lead tetraborate (PbB4O7) [Pmn2_1], missing O atom, lattice site 2a (0 0.76 0.39), growth environment most favourable for its incorporation
functional: r2SCAN with HSE06 band edges
remark: further charges may be stable
defect formation enthalpy with the Fermi energy at midgap: 1.74 eV

ScSbTe [Pnma]
functional: r2SCAN+rVV10
ρ: 6.47 g/cm^3
energy above the convex hull of competing phases: 65 meV atom⁻¹
energy of cohesion: 4.16 eV/atom

Tl6SI4 [P4/mnc]
functional: r2SCAN+rVV10
√⟨u²⟩ per Cartesian component for Tl at 0 K: 0.047 Å
√⟨u²⟩ per Cartesian component for S at 0 K: 0.060 Å
√⟨u²⟩ per Cartesian component for I at 0 K: 0.052 Å

C8H6ClNO [P2_1/c]
functional: r2SCAN+rVV10 shifted to the HSE06 gap
threshold energy for direct absorption of 1 per micrometer: 4.19 eV
computed excess of the optical onset over the energy gap: 0.00 eV
threshold energy for direct absorption of 10 per micrometer: 4.60 eV
linear absorption coefficient (direct transitions, 589 nm): 0.00 per μm
theoretical maximum power conversion efficiency of a 0.5 μm thick solar cell from direct absorption: 0.0 %

Na3AgO2 [Ibam], substitutional C on the O site
functional: HSE06
charge-state transition level (0/+1) referenced to the VBM: 1.06 eV
donor ionization energy (0/+1): 1.21 eV

MnGeO2 [Cmc2_1], biaxially strained by +2% in the (010) plane
functional: rev-vdW-DF2
cell volume per atom: 13.9 Å³/atom

CsAgBr2, (100) film, about 10 Å thick
functional: HSEsol
computed band gap: 3.41 eV

C19H16AuClN2 [Cc]
functional: HSE06
computed band gap: 3.69 eV

Co8Ru [I4/mmm]
functional: HSE06
net spin moment: 1.93 μ_B/atom

Zr5CuBi3 [P6_3/mcm]
functional: r²SCAN
percent a-axis strain at 1% volumetric strain: 0.33
linear strain along c (%) per 1% increase in volume: 0.34

Ca2Rh5Ga2Si [P4/mbm]
functional: r²SCAN
EFG Vzz (Ca): 3.97 ×10²¹ V/m²
electric field gradient asymmetry η at the calcium nucleus: 0.85
unsigned quadrupole coupling constant (QCC) of Ca: 3.92 MHz
highest nuclear quadrupole resonance frequency of calcium: 0.774 MHz
EFG Vzz (Ga): 1.58 ×10²¹ V/m²
electric field gradient asymmetry η at the gallium nucleus: 0.66

La2WO6 [P2/c]
functional: HSE06
computed direct band gap: 4.76 eV
computed E_gap with SO coupling: 4.68 eV
computed Eg^dir (with SOC): 4.71 eV

C:H glass (5 at.% H, ρ = 2.440 g/cm³)
functional: r2SCAN+rVV10
remark: a learned potential made the glass
κ_min (Cahill-Pohl, 300 K): 1.9 W/mK
Cahill minimum lattice thermal conductivity κ_min at high temperature: 3.9 W/mK
longitudinal wave velocity: 12.8 km/s
transverse sound velocity: 7.23 km/s

ScLaInSn [F-43m]
functional: PET-OMat-S (machine-learned potential)
min. optical phonon freq. at Γ (imag. as negative): 104.2 cm⁻¹

Sc4In2O9 [P-3c1], In vacancy
functional: HSE06
charge-state transition level (0/+2) referenced to the VBM: 1.20 eV
charge-state transition level (0/+2) under the CBM: 4.23 eV
charge-state transition level (-3/-2) referenced to the VBM: 1.63 eV
charge-state transition level (-3/-2) under the CBM: 3.80 eV

LaScTaIr2 [I-4m2]
functional: r²SCAN
400–700 nm absorption cross section per volume of a sphere in water in the small-particle limit: 14 μm²/μm³
700–1350 nm absorption cross section per volume of a sphere in water in the small-particle limit: 5.4 μm²/μm³

NiGeTe [Pca2_1]
functional: r²SCAN
ρ: 7.71 g/cm^3
energy above the convex hull of competing phases: 82 meV atom⁻¹
energy of cohesion: 3.73 eV/atom
Fermi-level density of states: 0.17 per eV per atom

junction between AlAs1−xSbx (x = 0.1875) and AlAs1−xSbx (x = 0.8125), pseudomorphic on AlAs0.5Sb0.5(001)
functional: HSE06+SOC
conduction band step from the first layer to the second layer: 0.284 eV
valence band step from the second layer to the first layer: -0.484 eV
computed bandgap of the first layer: 1.45 eV
computed bandgap of the second layer: 1.25 eV

Sn5W8O22 [P6_3/m]
functional: r²SCAN
non-SOC r2SCAN band gap: 1.71 eV

CsAuC2 [P4/mmm]
functional: r²SCAN
me* in the ab plane: 0.84 m_0
effective electron mass in the c direction: 0.22 m_0

SrAgCuSe2 [C2/m]
functional: r²SCAN
remark: elastically unstable
single-crystal elastic constant C46: 0.5 GPa

ordered MoSe1.5S0.5 [P-1]
functional: rVV10
cell volume per atom: 21.5 Å³/atom

Rb2RhF8 [C2/m]
functional: r²SCAN
energy above the hull (EAH): 40 meV atom⁻¹
energy of cohesion: 3.29 eV/atom
ρ: 3.21 g/cm^3

potassium methanoate (KHCO2) [Cmcm]
functional: r2SCAN shifted to the HSE06 gap
n(0): 1.50
electronic contribution to the dielectric constant: 2.26
optical constant n at 589 nm: 1.52
long-wavelength birefringence: 0.209
birefringence Δn at 589 nm: 0.221
Abbe's number: 62

Rb3Tl3CrCl8 [C2/m]
functional: r2SCAN+U+rVV10
magnitude of the spin contribution to the chromium magnetic moment in the presence of SOC: 3.49 μB
net spin moment with SOC: 4.00 μB per formula unit

Na3In2AlTe6 [I-42d], (100) surface
functional: r2SCAN+rVV10
E_surf: 0.44 J m⁻²

antiperovskite Sc3TlC
functional: r2SCAN+SOC
remark: The undoped crystal's own electrons and holes change the coefficient by 10 μV/K or more up to 10²⁰ per cm³ at 300 K, up to 10²⁰ at 600 K and up to 10²¹ at 900 K, and the second set's often at heavier doping and lower temperature too. Those values, of which some even have their sign reversed, hang on the overlap, and on giving electrons and holes the same relaxation time. r2SCAN can close a real gap. HSE06 gives these bands no gap
undoped Seebeck coefficient at 300 K: -33 μV/K
undoped Seebeck coefficient at 600 K: -1 μV/K
undoped Seebeck coefficient at 900 K: 7 μV/K

GdScSi [I4/mmm], +1.5% biaxial strain in the (001) plane
functional: PBEsol
unit-cell edge length a: 4.230 Å
unit cell dimension c: 15.35 Å
ρ: 5.572 g/cm^3
mean nearest-neighbour distance: 2.915 Å
distance from gadolinium to the closest atom in its first coordination shell: 3.025 Å
maximum first-shell Gd–neighbour separation r_max: 3.095 Å
lab value: unstrained GdScSi (I4/mmm): a = 4.234, c = 15.443 Å (powder X-ray diffraction)

Ag3PS4(010) on a BeSe(111)A substrate
functional: r2SCAN+rVV10
work of separation (WoS): 0.67 J m⁻²
minimum atom–atom distance between film and substrate: 2.15 Å
interface dipole: 0.37 eV

PtAs [P-3m1]
functional: PBEsol
E_form: -0.33 eV/atom

Pd4P [I4_1/a], (001) facet, d_slab = 11.1 Å
functional: PET-OMAD-S (machine-learned potential)
E_surf: 1.71 J m⁻²

In2NpBr8 [C2/m]
functional: r2SCAN+rVV10
electron effective mass m*: 16.00 m_0